Calculated properties

Within DFT-r2SCAN, Ti5As3 (P63/mcm) is found to have a mass per unit volume of 6.07 g cm⁻³, a ΔE vs. competing phases of 30 meV per atom, a cohesive energy of 4.97 eV/atom and a DOS(EF) of 0.66 per eV per atom.
When FeBO3 (R-3c) is measured, the linear thermal expansion coefficient is 8 10⁻⁶/K (powder, 295 to 903 K, high-temperature X-ray diffraction). Within a learned potential, quasi-harmonic to first order, on a structure that the potential relaxed and DFT didn't, calcite-type FeBO3 (R-3c) is found to have a direction-averaged linear CTE at 300 K (MLIP) of 5.5 10⁻⁶/K, a MLIP-predicted mean CLTE, 300 K to 1000 K of 7.0 10⁻⁶/K, a Grüneisen parameter γ at 300 K (MLIP) of 1.09, a constant-volume temperature derivative of pressure at 300 K from a machine-learned force field of 3.13 MPa/K, an a-axis CTE at 300 K (MLIP) of 2.8 10⁻⁶/K and an αb (300 K, MLIP) of 2.8 10⁻⁶/K.
Experiment gives Li3Sb (Fm-3m) a band gap of 1.25 eV (β). beta-lithium antimonide was studied in PBE+D3(BJ), where its calculated band gap equals 0.77 eV.
Within VASP (PBEsol), ZnTe, doped with 10^19 cm⁻³ Li, grown at 800 °C with anion share 1 is found to have a log10 of the free hole concentration p in cm⁻³ of 19.25, an acceptor ionisation energy of 0.0447 eV and a supersaturation (μ − μ_sat) of -0.536 eV.
A 2D form of Zn2NCl (R3m) (2-layer) was studied in PET-OMAD-S+D3(BJ) (machine-learned potential), where its energy of cleavage equals 0.49 J/m².
Within DFT-r2SCAN, U4Os7Be6 (Im-3m) is found to have a mass per unit volume of 15.62 g cm⁻³, a cohesive energy of 6.13 eV/atom and a DOS(EF) of 0.81 per eV per atom.
Within DFT-r2SCAN, CuPdO2 (Pmmm) is found to have a bulk elastic modulus of 174 GPa.
NbNa3S4 (P-43m) was studied in DFT-r2SCAN, where its magnetic moment per atom equals 0.00 Bohr magnetons per atom.
As measured, Cu (Fm-3m) has a volume of 11.81 Å³/atom (diffraction). Within DFT-PBE, copper (Cu) (Fm-3m) is found to have a volume of 11.9 Å³ per atom.
Mg2BaSb2 (P-3m1) was studied in GW (G0W0@PBE), where its calculated band gap equals 1.37 eV.
trisodium dithiophosphate (Na3PO2S2) (Cmc21) was studied in r²SCAN+rVV10, where its magnetic moment per atom equals 0.00 Bohr magnetons per atom.
Within r²SCAN+U+rVV10, MnVBr6 (C2) is found to have a volume of 27.8 Å³ per atom.
Within DFT-r2SCAN, SnTiO4 (Cmm2) is found to have a mass per unit volume of 5.65 g cm⁻³, a ΔE vs. competing phases of 24 meV per atom and a cohesive energy of 5.79 eV/atom.
Within DFT-PBEsol, cubic barium chloride (Fm-3m) is found to have an isotropic shear modulus μ (Hill approximation) of 12.94 GPa, a VRH-averaged elastic modulus E of 34.41 GPa, an elastic modulus C11 of 56.19 GPa, an elastic modulus C12 of 22.42 GPa and an elastic modulus C44 of 10.82 GPa.
MoSSe (P-6m2) (+3% (0001) biaxial strain) was studied in GLLB-SC (remark: doubtful: the gap is so narrow that the bands may be inverted), where its reciprocal of the direction-averaged inverse hole effective mass equals 0.682 mₑ.
In the lab, unstrained InSb (cubic, F-43m) shows a band gap of 0.18 eV (300 K). Within DFT-r2SCAN, wurtzite indium(III) antimonide (+2% (0001) biaxial strain, out-of-plane dimension fixed) is found to have a calculated band gap of 0.00 eV.
Within DFT-r2SCAN, Y3H2S2 (R-3m) is found to have a magnetic moment per atom of 0.00 Bohr magnetons per atom.
Within DFT-r2SCAN, calcium thioaluminate (CaAl2S4) (I-4) is found to have a ΔHf of -1.59 eV/atom.
Within DFT-r2SCAN, a 2D form of BiSbTa2Se8 is found to have a work function of 5.63 eV.
Cu2Ni3Co3Mn8 (Pm-3m) was studied in DFT-r2SCAN, where its highest magnetic moment on any atom equals 3.61 μ_B, its saturation magnetization equals 2.15 T, its abs(P(EF)) equals 15 % and its FM stabilisation energy against the most favourable competing order equals 103 meV per magnetic atom.
L11 CuPt (R-3m) (+3% (0001) biaxial strain, out-of-plane dimension fixed) was studied in DFT-PBEsol, where its ρ(300 K) equals 4.2 uOhm cm.
Within DFT-PBEsol, Sn2Pb3S5 (C2/m) (under +1.12% shear between [100] and [010]) is found to have an E_strain of 0.180 meV per atom and a shearing stress (τ) of 0.212 GPa.
Within DFT-r2SCAN, MgZnO2 (I41/amd) is found to have a ΔHf of -2.30 eV/atom.
NbAlHf2N4 (I-4m2) was studied in SevenNet-l3i5 (machine-learned potential), where its bulk elastic modulus equals 269 GPa.
Within DFT-PBE, molybdenum monoboride (MoB) (P-6m2) is found to have an electronic density of states near the Fermi level (within about 0.2 eV) of 0.929 states/eV per atom and a mean Fermi speed of 4.008 10⁵ m/s.
Within r²SCAN+rVV10, Sn2Rb2Po7 (P4/mbm) is found to have a volume of 42.5 Å³ per atom.
Within DFT-PBE, InGa3Al2Sb6 (P3m1) is found to have a ΔHf of -0.15 eV/atom.
Within DFT-r2SCAN, Mo2KOF5 (I222) is found to have a highest magnetic moment on any atom of 1.36 μ_B, a saturation magnetization of 0.00 T and a FM stabilisation energy against the most favourable competing order of -276 meV per magnetic atom.
Within r²SCAN+U, Co4Sb2O7 (P3m1) is found to have a magnetic moment per atom of 0.00 Bohr magnetons per atom.
Within an optimally tuned hybrid with spin-orbit coupling, NbLiN2 (R-3m) is found to have a calculated band gap of 1.55 eV.
Within DFT-r2SCAN, Ga2Y (P6/mmm) (+3.6% (0001) biaxial strain, out-of-plane dimension fixed) is found to have a bulk resistivity × MFP, basal plane of 13.71 10⁻¹⁶ Ω m² and an out-of-plane (c-axis) ρλ product of 18.38 10⁻¹⁶ Ω m².
When CaMgSi2O6 (C2/c) is measured, the refractive index is 1.695 (powder, white light). Within DFT (LDA), calcium magnesium metasilicate diopside is found to have a frequency of the lowest Γ-point optical mode (negative values denote imaginary frequencies) of 118.6 1/cm, a mean electronic dielectric constant ε∞ of 3.056 and an orientationally averaged refractive index in the long-wavelength limit of 1.748.